First-principles data

Compound  Space group  Case  Theory  Volume [Å3/atom]  measured
LiHfRhSi  F-43m, #216  -  DFT-r2SCAN  14  -
CrCoB3  Cmcm, #63  -  DFT-r2SCAN  8  -
Rb2SiSe4  C2/m, #12  -  r²SCAN+rVV10  32  -
ordered In0.25Ga0.75As  Amm2, #38  -  GFN1-xTB (tight binding)  24  -
CaAs3  P-1, #2  -  DFT-r2SCAN  23  volume 22.86 Å³/atom (diffraction)
Ca2CrO4  I4/mmm  -  DFT-r2SCAN  12  -
NaAgIn2S4  I-4, #82  -  r²SCAN+rVV10  25  -
Fe3OF5  P21, #4  -  r²SCAN+U  12  -
RbPaVO5  C2/c, #15  -  DFT-r2SCAN  17  -
KHgSb  P63/mmc, #194  -  r²SCAN+rVV10  33  -
tetragonal silicon disulfide  I-42d, #122  pressure: 6 GPa  PET-MAD-S 1.6 (machine-learned potential)  19  SiS2 (I-42d) at ambient pressure: volume 21.34 Å³/atom (diffraction)
BaV2O5(SeO3)  Pnma  -  SCAN  14  volume 14.02 Å³/atom (296 K, diffraction)